Calculated properties

Task: estimate the PBEsol+D3(BJ) result for Li2O [P42/mnm].
Answer: V/N 9 Å^3/atom
Experiment gives Li2O (Fm-3m) a volume of 8.23 Å³/atom (diffraction).

Task: estimate the DFT (PBEsol) result for Sb on the As site in tetragonal La4Ge2As [I-42d] (1 in 4).
Answer: substitution energy E_sub 0.5 eV

Q: What does r2SCAN meta-GGA give for amorphous tungsten-yttrium (53 at.% W and 47 at.% Y) (remark: a learned potential made the glass; the alloy has partly unmixed; this method failed its lab check)?
A: The total thermal conductivity at 100 K is 1.58 W/m·K, the total thermal conductivity at 150 K is 2.22 W/m·K, the total thermal conductivity at 200 K is 2.85 W/m·K, the total thermal conductivity at 250 K is 3.48 W/m·K, the total thermal conductivity at 400 K is 5.38 W/m·K and the total thermal conductivity at 500 K is 6.66 W/m·K.

Task: estimate the r2SCAN+rVV10 result for tetragonal Ca8P5Se [I-4].
Answer: calculated band-gap energy 0.0 eV

Task: estimate the r2SCAN with HSE06 band edges result for antisite Ta on the Ag sublattice in rhombohedral Ag2Ta4O11 [R-3c] (remark: further charges may be stable).
Answer: zero-phonon line for hole capture in charge state +3 3.43 eV, reorganization energy for hole capture by the q = +3 defect 0.94 eV, avg. phonon energy (h⁺ capture at q = +3) 69 meV, HR factor S, lower limit (h⁺ capture, charge state +3) 13.7, classical energy barrier for hole capture by multiphonon emission at charge +3 1.64 eV and photoluminescence peak energy for radiative recombination of a valence-band hole with the defect in charge state +3 2.49 eV

Q: What does r2SCAN+D3(BJ)-ATM give for Bi on the Si site in monoclinic Ti3SiO8 [P2/m] (1 in 4)?
A: The substitution energy E_sub is 6.2 eV.

Q: What does r2SCAN meta-GGA give for monoclinic AuNpO5 [C2/m]?
A: The energy above the hull (EAH) is 151 meV atom⁻¹, the atomization energy per atom is 4.74 eV/atom, the ρ is 7.74 g cm⁻³ and the formation energy E_f calculated with spin–orbit coupling (SOC) is -1.676 eV/atom.

Q: What does r2SCAN with HSE06 band edges give for Sm on the Ti site in orthorhombic Ti3GeO8 [C222] (site 4k at 0.25 0.25 0.75, in the growth that favours it most)?
A: The formation energy in the +1 charge state with the Fermi level at the valence band maximum is 3.92 eV, the formation energy in the 0 charge state with the Fermi level at the valence band maximum is 3.89 eV and the formation energy in the -1 charge state with the Fermi level at the valence band maximum is 5.05 eV.

Q: What does HISS give for orthorhombic InAl3AsBi3 [Amm2]?
A: The V/N is 30 Å^3/atom.

Task: estimate the r2SCAN meta-GGA result for Sc2MoRh5B2 [P4/mbm].
Answer: worst-axis resistivity scaling figure of merit ρ0 × λ 32.5 ×10⁻¹⁶ Ω m²

Q: What does r2SCAN meta-GGA give for tetragonal Mg5Ga4Bi [P4/mmm]?
A: The worst-axis resistivity scaling figure of merit ρ0 × λ is 12.8 ×10⁻¹⁶ Ω m².

Q: What does r2SCAN+U and HSE06 give for rhombohedral SrMoF6 [R-3]?
A: The total (electronic + ionic) dielectric constant is 6.

Q: What does r2SCAN meta-GGA give for NpO2(SO4) [P21/c]?
A: The formation energy is -2.2 eV/atom.

Task: estimate the r2SCAN meta-GGA result for cubic Sc4PSe3 [Pm-3m] (+1% biaxial strain in the (111) plane) (remark: doubtful).
Answer: density of states within about 0.2 eV of the Fermi energy 0.488 states/eV per atom

Q: What does r2SCAN+rVV10 give for a-C:H (32 at.% H, mass density 2.707 g cm⁻³) (remark: a learned potential made the glass)?
A: The elastic modulus is 513.230 GPa, the average number of nearest neighbors per atom is 3.762, the average bond length is 1.507 Å, the formation energy per atom is 0.326 eV/atom and the pressure is 26.484 GPa.

Q: What does r2SCAN+rVV10 give for tetragonal TbScTe [P4/nmm] (remark: 4f moments left out; the magnetic order is undecided)?
A: The net magnetic moment μ is 0.0 μ_B/atom.

Q: What does r2SCAN meta-GGA give for cubic BaGd2O4 [Fd-3m]?
A: The F_vib(50 K) is 47 meV atom⁻¹, the F_vib(100 K) is 44 meV atom⁻¹, the F_vib(200 K) is 30 meV atom⁻¹, the F_vib(298 K) is 7 meV atom⁻¹, the F_vib(600 K) is -103 meV atom⁻¹ and the F_vib(1000 K) is -307 meV atom⁻¹.

Task: estimate the r2SCAN+SOC result for electrons in La(CO3)F [P-62m] (remark: The electrons are so heavy that they may hop rather than move in bands, which the calculation assumes).
Answer: max. power factor/τ (T = 300 K) 3.4 ×10¹⁰ W/(m K² s), max. power factor/τ (T = 600 K) 2.6 ×10¹⁰ W/(m K² s) and max. power factor/τ (T = 900 K) 1.8 ×10¹⁰ W/(m K² s)

Task: estimate the r2SCAN+U shifted to the HSE06 gap result for triclinic lithium vanadium fluorophosphate [P-1].
Answer: lowest photon energy with direct absorption coefficient α_dir ≥ 1 μm⁻¹ 3.40 eV, calculated offset of the absorption onset above the band gap 0.04 eV, lowest photon energy with direct absorption coefficient α_dir ≥ 10 μm⁻¹ 5.25 eV, α_dir(589 nm) 0.00 per μm and theoretical maximum power conversion efficiency of a 0.5 μm thick solar cell from direct absorption 1.0 %

Task: estimate the HSE12 result for CoAsO4 [Imma].
Answer: calculated minimum direct energy gap 5.352 eV

Q: What does r2SCAN meta-GGA give for rhombohedral NiCr3S6 [R-3]?
A: The D(EF) is 0.43 per eV per atom.

Q: What does r2SCAN meta-GGA give for Dy2OS2 [Pnma] (at 600 K)?
A: The cutoff frequency for 50% of the phonon heat transport is 43 cm^-1 and the cutoff frequency for 90% of the phonon heat transport is 135 cm^-1.

Task: estimate the r2SCAN meta-GGA result for cubic Y6Mg23Si [Fm-3m].
Answer: intensity reflection coefficient at 450 nm 72 %, intensity reflection coefficient at 550 nm 67 %, intensity reflection coefficient at 633 nm 65 % and intensity reflection coefficient at 650 nm 64 %

Task: estimate the r2SCAN+rVV10 result for triclinic C8H24AsInSi2 [P-1].
Answer: energy separation between the two highest valence bands 0.25 eV